DFT results

CuMnOSe in Pmmn by r²SCAN+rVV10 => volume per atom 14.8 Å3/atom
Na3Ce2NpN6 in C2/m by DFT-r2SCAN => volume per atom 15.1 Å3/atom
C1 N2 Zr6 in P-31m, trigonal by DFT-r2SCAN => volume per atom 16.7 Å3/atom
Se1 Sn3 Te2 in Pnma, orthorhombic by r²SCAN+rVV10 => volume per atom 30.6 Å3/atom
Br1 Cl2 Cs1 Cu2 in P21/m, monoclinic by r²SCAN+rVV10 => volume per atom 25.5 Å3/atom
Ge1 Sb4 Sn1 Zn2 in I-4, tetragonal by DFT-HSE06 => volume per atom 30.1 Å3/atom
Ga3 Ni7 in C2/m, monoclinic by DFT-r2SCAN => volume per atom 11.2 Å3/atom
Nb6 O16 Sr1 in Amm2, orthorhombic by DFT-r2SCAN => volume per atom 12.9 Å3/atom
Ga5 Zn3 in R-3m, rhombohedral by DFT-r2SCAN => volume per atom 16.7 Å3/atom
WC-type NbN by DFT-HSE06 => volume per atom 10.7 Å3/atom [observed: volume 10.44 Å³/atom (diffraction)]
In2 Rh1 Ru1 in P4/mmm, tetragonal by DFT-r2SCAN => volume per atom 16.4 Å3/atom
Ti4FeCd in P4/mmm by SevenNet-0 (machine-learned potential) => volume per atom 16.4 Å3/atom
Ba2 Cu4 Ho1 O8 in Cmmm, orthorhombic by DFT-r2SCAN => volume per atom 13.4 Å3/atom
Ca1 Cd1 K2 Sb2 in P-4m2, tetragonal, uniaxial strain ε = +2.4% along [100] by DFT-HSE06 => volume per atom 35.5 Å3/atom
MgCdHgSe3 in P-4m2 by PET-OMAD-S (machine-learned potential) => volume per atom 27.7 Å3/atom
Cu2ZnGeTe4 in I-4, -1% biaxial strain in the (001) plane by DFT-r2SCAN => volume per atom 26.9 Å3/atom
Ag1 Pt2 Y4 in R-3m, rhombohedral by DFT-r2SCAN => volume per atom 24.2 Å3/atom
LaCrGeO5 in Pbam by r²SCAN+U => volume per atom 12.0 Å3/atom
Eu1 O8 Tl1 W2 in C2/c, monoclinic by DFT-r2SCAN => volume per atom 13.7 Å3/atom
Pd8 Si2 Sn1 in C2/m, monoclinic by DFT-r2SCAN => volume per atom 15.2 Å3/atom
Pd7 Zr1 in I4/mmm, tetragonal by DFT-r2SCAN => volume per atom 15.5 Å3/atom
Ga1 O2 Pd1 in R-3m, rhombohedral by DFT-r2SCAN => volume per atom 11.3 Å3/atom
CaZn3.7Ni1.3 in P6/mmm, hexagonal, randomly mixed alloy by DFT-r2SCAN => volume per atom 15.9 Å3/atom
Br8 Hg1 Sn3 Tl2 in R3m, rhombohedral by r²SCAN+rVV10 => volume per atom 39.0 Å3/atom
Sr2Ru2GeSi in P4mm by DFT-r2SCAN => volume per atom 23.4 Å3/atom
H6 Ni1 V2 in I4/mmm, tetragonal by DFT-r2SCAN => volume per atom 6.3 Å3/atom
Ir1 Ru1 Y4 in C2/c, monoclinic by DFT-r2SCAN => volume per atom 25.1 Å3/atom
Cu1 Mg5 Rh4 in P4/mmm, tetragonal by DFT-r2SCAN => volume per atom 14.8 Å3/atom
Hf1 In1 Zr6 in Amm2, orthorhombic, uniaxial strain ε = +1.6% along [001] by DFT-r2SCAN => volume per atom 23.0 Å3/atom
Am2 Cs1 Cu1 Se4 in Cmcm, orthorhombic by r²SCAN+rVV10 => volume per atom 28.0 Å3/atom
AuCu2GaS4 in Ama2 by PET-OMAD-S (machine-learned potential) => volume per atom 18.6 Å3/atom
Al1 Ga1 Pt2 Sr2 in Ibam, orthorhombic by DFT-r2SCAN => volume per atom 23.3 Å3/atom